DFT results

Ag$_2$Ga$_2$Se$_3$S [C2]
functional: r2SCAN meta-GGA
calculated E$_g$^dir: 1.07 eV

(CH3NH3)2KRuBr6 [P-3m1]
functional: r²SCAN+rVV10
calculated E$_g$^dir: 0.61 eV

BaHfSi3O9 [#188]
functional: HSE06 hybrid DFT
calculated E$_g$^dir: 6.67 eV
calculated fundamental gap including spin–orbit effects: 6.47 eV

Ca$_2$YbSe$_3$ [P$\bar{3}$m1]
functional: HSE06 hybrid DFT
calculated E$_g$^dir: 1.54 eV
calculated fundamental gap including spin–orbit effects: 0.87 eV
calculated spin-orbit-corrected direct band-gap energy: 0.96 eV

Fr$_2$NaCeBr$_6$ [Fm$\bar{3}$m]
functional: HSE06 hybrid DFT
calculated E$_g$^dir: 4.81 eV

Li3NiCoMnO6 [C2]
functional: HSE06 hybrid DFT
calculated E$_g$^dir: 3.42 eV

FeZr$_6$Cl$_{15}$ [Im$\bar{3}$m]
functional: HSE06 hybrid DFT
calculated E$_g$^dir: 0.85 eV

Ag2CuVTe4 [P-42m]
functional: HSE06 hybrid DFT
calculated E$_g$^dir: 1.23 eV
calculated fundamental gap including spin–orbit effects: 1.03 eV
calculated spin-orbit-corrected direct band-gap energy: 1.23 eV

Tl$_2$Sr(SeO$_4$)$_2$ [R$\bar{3}$m]
functional: GW (G0W0 from r²SCAN)
calculated E$_g$^dir: 6.74 eV
quasiparticle weight at the valence band maximum: 0.80
QP weight at the CBM: 0.83
calculated fundamental gap including spin–orbit effects: 6.37 eV
calculated spin-orbit-corrected direct band-gap energy: 6.67 eV

potassium tellurate [P2$_1$/c]
functional: HSE06 hybrid DFT
calculated E$_g$^dir: 4.11 eV

Y2MgGeO6 [R-3]
functional: r2SCAN meta-GGA
calculated E$_g$^dir: 5.78 eV

HfSn$_2$F$_8$ [C2/m]
functional: GW (G0W0 from r²SCAN)
calculated E$_g$^dir: 7.12 eV
quasiparticle weight at the valence band maximum: 0.82
QP weight at the CBM: 0.84
calculated fundamental gap including spin–orbit effects: 6.81 eV
calculated spin-orbit-corrected direct band-gap energy: 7.07 eV

C$_{14}$H$_{12}$ClIN$_2$O$_3$ [P$\bar{1}$]
functional: HSE06 hybrid DFT
calculated E$_g$^dir: 4.07 eV
calculated fundamental gap including spin–orbit effects: 3.98 eV
calculated spin-orbit-corrected direct band-gap energy: 4.05 eV

AmVS$_3$ [Pnma]
functional: HSE06 hybrid DFT
calculated E$_g$^dir: 0.48 eV

AgMnRhCl$_6$ [P$\bar{3}$1c]
functional: HSE06 hybrid DFT
calculated E$_g$^dir: 2.82 eV

potassium hexachlorotechnetate [Fm$\bar{3}$m]
functional: HSE06 hybrid DFT
calculated E$_g$^dir: 3.25 eV

Mn(SO$_4$)Cl [C2/c]
functional: HSE06 hybrid DFT
calculated E$_g$^dir: 2.58 eV

Sr2La3Nb3O14 [C2]
functional: HSE06 hybrid DFT
calculated E$_g$^dir: 4.34 eV

C12H20O4 [P21]
functional: HSE06 hybrid DFT
calculated E$_g$^dir: 6.67 eV
calculated fundamental gap including spin–orbit effects: 6.58 eV

MgZnO$_2$ [Pna2$_1$]
functional: HSE06 hybrid DFT
calculated E$_g$^dir: 3.89 eV
calculated fundamental gap including spin–orbit effects: 3.88 eV
experiment: MgZnO2 (alloy, P63mc): band gap 4.5 eV (film)

CuGaTeS [Cc]
functional: HSE06 hybrid DFT
calculated E$_g$^dir: 1.65 eV
calculated fundamental gap including spin–orbit effects: 1.57 eV
calculated density: 5.30 g/cm3
energy above the convex hull of competing phases: 39 meV/atom

BaCo(SO$_4$)$_2$ [P$\bar{1}$]
functional: HSE06 hybrid DFT
calculated E$_g$^dir: 4.99 eV

Ag6SeSF2 [P1]
functional: GW (G0W0 from r²SCAN)
calculated E$_g$^dir: 1.92 eV
quasiparticle weight at the valence band maximum: 0.75
QP weight at the CBM: 0.77
calculated fundamental gap including spin–orbit effects: 1.32 eV
calculated spin-orbit-corrected direct band-gap energy: 1.88 eV

CsTe$_4$ [P2$_1$/c]
functional: HSE06 hybrid DFT
calculated E$_g$^dir: 0.90 eV
calculated fundamental gap including spin–orbit effects: 0.77 eV

Ce2UN4 [Pbam]
functional: HSE06 hybrid DFT
calculated E$_g$^dir: 1.05 eV

CsHoW$_2$O$_8$ [P$\bar{3}$m1]
functional: r2SCAN meta-GGA
remark: 4f levels left out
calculated E$_g$^dir: 5.24 eV
calculated fundamental gap including spin–orbit effects: 5.02 eV
calculated spin-orbit-corrected direct band-gap energy: 5.11 eV

sodium yttrium borohydride [Cmcm]
functional: HSE06 hybrid DFT
calculated E$_g$^dir: 7.05 eV
calculated fundamental gap including spin–orbit effects: 7.05 eV

Na2CeCu2S4 [C2/m]
functional: r2SCAN meta-GGA
calculated E$_g$^dir: 0.43 eV

Cs$_2$CdSnBr$_6$ [Fm$\bar{3}$m]
functional: HSE06 hybrid DFT
calculated E$_g$^dir: 2.71 eV
calculated fundamental gap including spin–orbit effects: 1.80 eV
calculated spin-orbit-corrected direct band-gap energy: 2.67 eV

CaTiTeO$_6$ [P$\bar{3}$1c]
functional: r2SCAN meta-GGA
calculated E$_g$^dir: 3.25 eV
calculated fundamental gap including spin–orbit effects: 3.18 eV

ZnIn2SnO6 [R3]
functional: HSE06 hybrid DFT
calculated E$_g$^dir: 3.01 eV
calculated fundamental gap including spin–orbit effects: 2.97 eV
calculated spin-orbit-corrected direct band-gap energy: 3.00 eV

ZnTiTeO$_6$ [P$\bar{3}$1c]
functional: HSE06 hybrid DFT
calculated E$_g$^dir: 4.22 eV
calculated fundamental gap including spin–orbit effects: 4.13 eV
calculated spin-orbit-corrected direct band-gap energy: 4.22 eV